Task: estimate the PET-OMat-S (machine-learned potential) result for Au₃Sn₂In intermetallic [P6̄m2].
Answer: volume 23.8 Å³ per atom

Task: estimate the r2SCAN+D3(BJ)-ATM result for BBaCaFO₃ [P6̄].
Answer: mean electron mass 0.53 electron masses

Q: What does r2SCAN give for Y₆MgIn₅ intermetallic [Cmmm]?
A: The plasma frequency is 2.80 eV, the rms Fermi velocity is 4.03 ×10⁵ m/s, the resistivity times mean free path is 28.0 ×10⁻¹⁶ Ω m², the lowest plasma frequency is 2.39 eV, the highest plasma frequency is 3.00 eV and the resistivity times mean free path along best axis is 23.7 ×10⁻¹⁶ Ω m².

Q: What does r2SCAN give for lanthanum zinc nitride (La₆Zn₂N) [P2₁/c]?
A: The density is 6.11 g/cm³.

Q: What does HSE06+BSE give for scandium disilicate [P2₁/c] (at the lattice parameters of Y₂Si₂O₇)?
A: The binding energy of the lowest direct exciton is 1.367 eV, the energy of the lowest bright exciton is 5.019 eV and the refractive index at 589 nm with excitons is 1.884.
In experiments on unstrained Sc2Si2O7 (thortveitite, C2/m), the refractive index is 1.756 (single crystal, at 589 nm, least principal value).

Task: estimate the r2SCAN result for AuTl₂ intermetallic [I4/mcm].
Answer: volume 25.6 Å³ per atom
Experimentally, it has a volume of 24.60 Å³/atom (diffraction).

Q: What does PBEsol+DMFT give for a (0001)-oriented surface of strontium manganese nitride (Sr₃MnN₃) [P6₃/m] (7.8 Å thin film)?
A: The largest lasting moment of a d shell in the paramagnet is 2.002 μB and the largest instantaneous moment of a d shell is 2.464 μB.

Task: estimate the HSE06 result for lanthanum gallium aluminum germanide (La₂GaAl₂Ge) [P6̄m2] ((0001) biaxial strain, ε = +1%).
Answer: theoretical band gap 0.00 eV

Q: What does r2SCAN+rVV10 give for Pa3̄ SrN₂O₆(111) grown on R3m Sb₂TeSe₂(0001)?
A: The work of separation is 0.17 J/m² and the shortest distance across is 3.27 Å.

Q: What does r2SCAN give for a (010)-oriented surface of lanthanum copper oxide (La₄CuO₇) [C2/m] (La₄CuO₇-terminated, with La₄CuO₇ beneath)?
A: The surface energy is 1.11 J/m².

Q: What does r2SCAN give for tantalum iron phosphide (TaFeP) [Pnma]?
A: The bulk modulus is 285 GPa.

Task: estimate the r2SCAN result for B₄HgMg₄Si [P6̄m2].
Answer: density 4.58 g/cm³, energy above competing phases 103 meV/atom, cohesive energy 3.76 eV/atom and states at Fermi level 0.27 per eV per atom

Task: estimate the MACE-MPA-0 (machine-learned potential) result for titanium manganese boride (TiMn₂B) [Cmcm].
Answer: bulk modulus 196 GPa

Q: What does PBEsol+D3(BJ) give for a 2D sheet of Bi₂Sb₄SeTe₈ [C2/m] (1L)?
A: The surface ionization energy is 5.04 eV.

Q: What does r2SCAN give for a (101̄4)-oriented surface of sodium indate [R3̄m] (O-terminated, with NaIn beneath, from the bulk band edges)?
A: The surface electron affinity is 2.82 eV.

Q: What does r2SCAN with HSE06 band edges give for N on S's site in RuSbS [P21/c] (in the growth that favours it most)?
A: The formation energy with Fermi level at valence band top (charge +1) is 2.68 eV and the formation energy with Fermi level at valence band top (charge -1) is 3.68 eV.

Task: estimate the r2SCAN result for hafnium aluminum silicide (Hf₄AlSi₄) [C2/m].
Answer: mean interband ε2 from 800 to 2500 nm 38

Task: estimate the r2SCAN+rVV10 with HSE06 band edges result for Pm3̄m LaZn(110) on P4mm PbTiO₃(100) (remark: this method failed a lab check: a barrier's change between two metals on one substrate).
Answer: electron barrier 0.208 eV and hole barrier 2.65 eV

Q: What does r2SCAN with spin–orbit coupling give for holes in In2Te3 [Cc] (remark: The undoped crystal's own electrons and holes change the coefficient by 10 μV/K or more up to 10¹⁸ per cm³ at 900 K, and the second set's often at heavier doping and lower temperature too. Those values hang on the gap, and on giving electrons and holes the same relaxation time. r2SCAN usually makes a gap too narrow. HSE06 gives these bands a gap of 1.03 eV)?
A: The Seebeck coefficient at 300 K (doping 1e+18 per cm³) is 402 μV/K, the Seebeck coefficient at 300 K (doping 1e+19 per cm³) is 218 μV/K, the Seebeck coefficient at 300 K (doping 1e+20 per cm³) is 91 μV/K and the Seebeck coefficient at 300 K (doping 1e+21 per cm³) is 34 μV/K.

Q: What does r2SCAN+rVV10 give for KCuZrTeS2 [Cmcm]?
A: The plasma frequency is 0.46 eV, the rms Fermi velocity is 2.06 ×10⁵ m/s, the resistivity times mean free path is 551 ×10⁻¹⁶ Ω m², the lowest plasma frequency is 0.06 eV, the highest plasma frequency is 0.69 eV and the resistivity times mean free path along best axis is 253 ×10⁻¹⁶ Ω m².

Task: estimate the r2SCAN+rVV10 result for barium silver sulfide (BaAg₃S₃) [P6₃/m].
Answer: permittivity at 633 nm (ε1) 2.8 and permittivity at 633 nm (ε2) 0.49

Task: estimate the r2SCAN+rVV10 result for grumiplucite (Bi2HgS4) [C2/m].
Answer: volume 25.4 Å³ per atom
As measured, it has a volume of 25.32 Å³/atom (diffraction).

Q: What does r2SCAN give for BaPd₂Ga intermetallic [P6₃/mmc]?
A: The quadrupole coupling size (Pd) is 141 MHz, the highest NQR line (Pd) is 42.3 MHz, the field gradient Vzz (Ga) is 9.55 ×10²¹ V/m², the field gradient's asymmetry (Ga) is 0.00, the quadrupole coupling size (Ga) is 39.5 MHz and the highest NQR line (Ga) is 19.7 MHz.

Q: What does r2SCAN with spin–orbit coupling give for calcium cadmium arsenide (Ca₂CdAs₂) [Cmc2₁]?
A: The undoped Seebeck coefficient with scattering by density of states (900 K) is -494 μV/K.